Calculated properties

hexagonal ReB2 (P63/mmc) was studied in LAK, where its atomic volume equals 9.2 A^3/atom. Experiment gives it a volume of 9.08 Å³/atom (diffraction).

LaBeBO4 (I-4) was studied in r2SCAN meta-GGA, where its mass density equals 4.90 g/cm³, its energy relative to competing phases equals 127 meV/atom and its atomization energy per atom equals 6.72 eV atom⁻¹.

CuAs3 (Im-3m, cubic) was studied in r2SCAN meta-GGA, where its atomic volume equals 17.8 A^3/atom.

Within r2SCAN, from the optical spectrum, CaMg4In5 (P4/m, tetragonal) is found to have a plasma frequency of the conduction electrons of 6.69 eV.

Within GGA-PBE, pyrite-type PbO2 is found to have a formation energy of -0.74 eV atom⁻¹. In the lab, PbO2 (β, tetragonal, P42/mnm) shows a formation enthalpy of -276.6 kJ/mol, or -0.9556 eV/atom (298 K).

Within GGA-PBEsol, cubic ScN(001) surface (film thickness 13.5 Å) (remark: doubtful: it includes the strain energy of another functional's geometry) is found to have a surface energy γ of 1.38 J m⁻².

Within r2SCAN+U, Co3O3(OH) (Pm, monoclinic) is found to have a calculated smallest valence-to-conduction band separation at the same k-point of 0.75 eV.

BaSiO3 (R-3m) was studied in r2SCAN meta-GGA, where its atomic volume equals 11.8 A^3/atom.

Within r2SCAN+rVV10, Sr3Ni7Si4 (P63/mmc) is found to have a total magnetic moment per atom of 0.00 μ_B/atom.

Cr5Se7Cl (R3m) was studied in r2SCAN meta-GGA, where its mass density equals 5.15 g/cm³, its energy relative to competing phases equals 53 meV/atom, its atomization energy per atom equals 3.66 eV atom⁻¹ and its density of states at the Fermi level equals 0.23 per eV per atom.

Li2CuSn (F-43m, cubic) was studied in r2SCAN meta-GGA, where its total magnetic moment per atom equals 0.00 μ_B/atom.

Within r2SCAN meta-GGA, Ag2NiCl6 (C2/m, monoclinic) is found to have a total magnetic moment per atom of 0.04 μ_B/atom.

Within r2SCAN+rVV10, ReTeS (F-43m, cubic) is found to have an atomic volume of 21.3 A^3/atom. In experiments on it, the volume is 21.19 Å³/atom (diffraction).

YRh3B2 (P6/mmm, hexagonal) was studied in GGA-PBEsol, where its formation energy equals -0.75 eV atom⁻¹.

KAg3Se2 (P-3m1) was studied in r2SCAN meta-GGA, where its formation energy equals -0.48 eV atom⁻¹.

Within r2SCAN meta-GGA, Mg3Sn2P4Te (P1, triclinic) is found to have a me* of 0.22 m_0.